First-principles data

Crystal & Space group & System & Theory & Remark & Result & experiment \\
\hline
Rb2PaNpTe4 & P2/m & - & r2SCAN+rVV10 & - & energy above the convex hull 10 meV atom⁻¹; E_coh per atom 4.21 eV/atom; Fermi-level density of states 0.27 per eV per atom; Sommerfeld constant without mass enhancement 5.12 mJ/(mol K²); mass density 6.28 g/cm^3; formation energy with SOC -1.247 eV/atom & - \\
melt-quenched amorphous Al–La–Ti–O (31.3 at.% Al, 6.3 at.% La, 2 at.% Ti and 60.4 at.% O) & - & - & r2SCAN+rVV10 & a learned potential made the glass & phonon contribution to the entropy at room temperature 1.84 k_B per atom; ZPVE 83.8 meV atom⁻¹ & - \\
Nb₆C₂ON₃ & Cm, #8 & - & PBEsol+DMFT & - & Sommerfeld coefficient 4.98 mJ/(mol K²) & - \\
TiW3 & Immm & - & PBEsol+DMFT & - & Sommerfeld coefficient 7.724 mJ/(mol K²) & - \\
InGaSeS₂ & Cmc2₁, #36 & - & r2SCAN+rVV10 & - & lattice vibrational entropy at 50 K 20.5 J/(mol K); lattice vibrational entropy at 100 K 57.5 J/(mol K); lattice vibrational entropy at 200 K 120.0 J/(mol K); lattice vibrational entropy at 298 K 164.0 J/(mol K); lattice vibrational entropy at 600 K 247.0 J/(mol K); lattice vibrational entropy at 1000 K 310.0 J/(mol K) & - \\
Ba₂Zn₄Ge₃Si & P4̄m2, #115 & - & DFT-r2SCAN & - & energy above the convex hull 24 meV atom⁻¹; E_coh per atom 3.03 eV/atom; Fermi-level density of states 0.27 per eV per atom; Sommerfeld constant without mass enhancement 6.4 mJ/(mol K²); mass density 6.10 g/cm^3 & - \\
MgCuAl & Fmmm & - & DFT-r2SCAN & - & energy above the convex hull 68 meV atom⁻¹; E_coh per atom 3.21 eV/atom; Fermi-level density of states 0.25 per eV per atom; Sommerfeld constant without mass enhancement 1.77 mJ/(mol K²); mass density 4.05 g/cm^3 & - \\
MgMo₄Ir₅ & P4/mmm, #123 & - & DFT-r2SCAN & - & energy above the convex hull 22 meV atom⁻¹; E_coh per atom 6.32 eV/atom; Fermi-level density of states 0.50 per eV per atom; Sommerfeld constant without mass enhancement 11.8 mJ/(mol K²); mass density 15.36 g/cm^3; formation energy with SOC -0.326 eV/atom & - \\
YbPtSn & P6̄2m, #189 & - & DFT-r2SCAN & - & energy above the convex hull 15 meV atom⁻¹; E_coh per atom 4.71 eV/atom; Fermi-level density of states 1.10 per eV per atom; Sommerfeld constant without mass enhancement 7.77 mJ/(mol K²); mass density 12.52 g/cm^3; formation energy with SOC -1.060 eV/atom & - \\
Pt4Ge5 & Pmn21 & - & PET-MAD, harmonic, at constant volume, on a structure that the potential relaxed and DFT didn't & - & harmonic heat capacity at 298 K by a learned potential 215.1 J/(mol K) & - \\
Ru₂GaGe & Fm3̄m, #225 & - & DFT-r2SCAN & - & energy above the convex hull 1 meV atom⁻¹; E_coh per atom 5.13 eV/atom; Fermi-level density of states 0.48 per eV per atom; Sommerfeld constant without mass enhancement 4.48 mJ/(mol K²); mass density 10.61 g/cm^3 & - \\
Ti₃Ta₂C₄ & C2/m, #12 & - & DFT-r2SCAN & - & energy above the convex hull 35 meV atom⁻¹; E_coh per atom 7.60 eV/atom; Fermi-level density of states 0.28 per eV per atom; Sommerfeld constant without mass enhancement 5.94 mJ/(mol K²); mass density 8.84 g/cm^3; formation energy with SOC -0.887 eV/atom & - \\
Ti₂Si & I4/mcm, #140 & - & PBEsol+DMFT & - & Sommerfeld coefficient 4.137 mJ/(mol K²) & - \\
La₂IrO₆ & P2₁/c, #14 & - & harmonic phonons (r2SCAN, with PBEsol+U's Born charges) & - & ratio of upper to lower edge energy of the lowest-energy phonon gap with the r2SCAN meta-GGA (taken as 1 if gapless) 1.04; zero-point energy (r2SCAN) 59.5 meV atom⁻¹; vibrational entropy S_vib at 298 K (r2SCAN) 206.1 J/(mol K); harmonic heat capacity CV at 298 K (r2SCAN) 179.1 J/(mol K) & - \\
tetragonal GeO₂ & - & - & DFT-r2SCAN & - & 300 K volume 9.40 Å3/atom; crystal density (300 K) 6.16 g/cm^3; static-lattice bulk modulus 244 GPa; incompressibility at 0 K 235 GPa; incompressibility at room temperature 232 GPa; heat capacity Cp at room temperature 51.3 J/(mol K) & volume 9.21 Å³/atom (diffraction), density 6.239 g/cm³ (tetragonal, 298 K), bulk modulus 265 GPa (rutile type, K' fixed at 4, high-pressure X-ray diffraction), heat capacity 50.166 J/(mol K) (crII, 298.15 K) \\
PdAg3Au2 & P6/mmm & - & DFT-r2SCAN & - & energy above the convex hull 93 meV atom⁻¹; E_coh per atom 3.27 eV/atom; Fermi-level density of states 0.28 per eV per atom; Sommerfeld constant without mass enhancement 4.02 mJ/(mol K²); mass density 13.29 g/cm^3; formation energy with SOC -0.011 eV/atom & - \\
Ni12In2AlGa & I4/mmm & - & PBEsol+DMFT & - & Sommerfeld coefficient 92.58 mJ/(mol K²) & - \\
YMg₁₄Fe & Amm2, #38 & - & DFT-r2SCAN & - & energy above the convex hull 95 meV atom⁻¹; E_coh per atom 1.98 eV/atom; Fermi-level density of states 0.47 per eV per atom; Sommerfeld constant without mass enhancement 17.8 mJ/(mol K²); mass density 2.23 g/cm^3 & - \\
YSc2Cu4Ge2Si2 & Immm & - & DFT-r2SCAN & - & energy above the convex hull 1 meV atom⁻¹; E_coh per atom 4.75 eV/atom; Fermi-level density of states 0.19 per eV per atom; Sommerfeld constant without mass enhancement 4.8 mJ/(mol K²); mass density 6.05 g/cm^3 & - \\
BaSr₂MgSi₂O₈ & P3̄m1, #164 & - & r2SCAN, quasi-harmonic to first order, at constant pressure, with the electrons' part, if any & - & r2SCAN isobaric heat capacity at room temperature 263 J/(mol K) & - \\
HfNi9Ge2 & P4/mmm & - & DFT-r2SCAN & - & energy above the convex hull 15 meV atom⁻¹; E_coh per atom 4.98 eV/atom; Fermi-level density of states 0.41 per eV per atom; Sommerfeld constant without mass enhancement 11.6 mJ/(mol K²); mass density 10.21 g/cm^3; formation energy with SOC -0.316 eV/atom & - \\
CaAu2Si & Cmcm & - & DFT-r2SCAN & - & energy above the convex hull 38 meV atom⁻¹; E_coh per atom 3.99 eV/atom; Fermi-level density of states 0.41 per eV per atom; Sommerfeld constant without mass enhancement 3.88 mJ/(mol K²); mass density 9.20 g/cm^3; formation energy with SOC -0.614 eV/atom & - \\
SrMnGe₂O₆ & C2/c, #15 & - & r2SCAN+U & - & Cv (T = 50 K) 31 J/(mol K); Cv (T = 100 K) 86 J/(mol K); Cv (T = 200 K) 155 J/(mol K); Cv (T = 298 K) 190 J/(mol K); Cv (T = 600 K) 230 J/(mol K); Cv (T = 1000 K) 242 J/(mol K) & - \\
Ti2ON & P-62m & 1 + 1 superlattice & PBEsol+DMFT & - & Sommerfeld coefficient 7.684 mJ/(mol K²) & - \\
Nb₃P & P4₂/n, #86 & - & DFT-r2SCAN & - & energy above the convex hull 0.0 meV atom⁻¹; E_coh per atom 6.40 eV/atom; Fermi-level density of states 0.63 per eV per atom; Sommerfeld constant without mass enhancement 5.96 mJ/(mol K²); mass density 7.82 g/cm^3 & density 7.875 g/cm³ (X-ray) \\
BaCuPuTe₄ & P2₁/m, #11 & - & r2SCAN+rVV10 & - & energy above the convex hull 29 meV atom⁻¹; E_coh per atom 4.01 eV/atom; Fermi-level density of states 0.40 per eV per atom; Sommerfeld constant without mass enhancement 6.65 mJ/(mol K²); mass density 7.30 g/cm^3; formation energy with SOC -1.124 eV/atom & - \\
SrNiSn₃ & I4mm, #107 & - & PBEsol+DMFT & - & Sommerfeld coefficient 4.270 mJ/(mol K²) & - \\
YMgAu₂Al₂ & P3̄m1, #164 & - & DFT-r2SCAN & - & energy above the convex hull 21 meV atom⁻¹; E_coh per atom 4.00 eV/atom; Fermi-level density of states 0.45 per eV per atom; Sommerfeld constant without mass enhancement 6.36 mJ/(mol K²); mass density 8.01 g/cm^3; formation energy with SOC -0.726 eV/atom & - \\
Ba₃Ir(CN)₃ & P6₃/m, #176 & - & DFT-r2SCAN & - & Cv (T = 50 K) 73 J/(mol K); Cv (T = 100 K) 119 J/(mol K); Cv (T = 200 K) 165 J/(mol K); Cv (T = 298 K) 190 J/(mol K); Cv (T = 600 K) 221 J/(mol K); Cv (T = 1000 K) 236 J/(mol K) & - \\
1T''-NbTe₂ & - & - & PBEsol + SOC & - & electron–phonon coupling constant λ 0.35; proportion of the total e-ph coupling strength λ carried by the three lowest-lying branches 38 %; SC transition temperature (Tc) 0.00 K; superconducting critical temperature Tc (anisotropic calculation) 0.17 K; electronic heat capacity coefficient renormalised by electron-phonon coupling 3.4 mJ/(K² mol of formula units); electronic density of states N(EF) for both spin directions 0.36 per eV per atom & superconducting temperature 0.6 K, Sommerfeld coefficient 3 mJ/(mol K²) \\
Ti₂SnAsTe₂ & P4̄m2, #115 & - & PBEsol+DMFT & - & Sommerfeld coefficient 8.508 mJ/(mol K²) & - \\
HfVAl & P4/nmm, #129 & - & PBEsol+DMFT & - & Sommerfeld coefficient 7.509 mJ/(mol K²) & - \\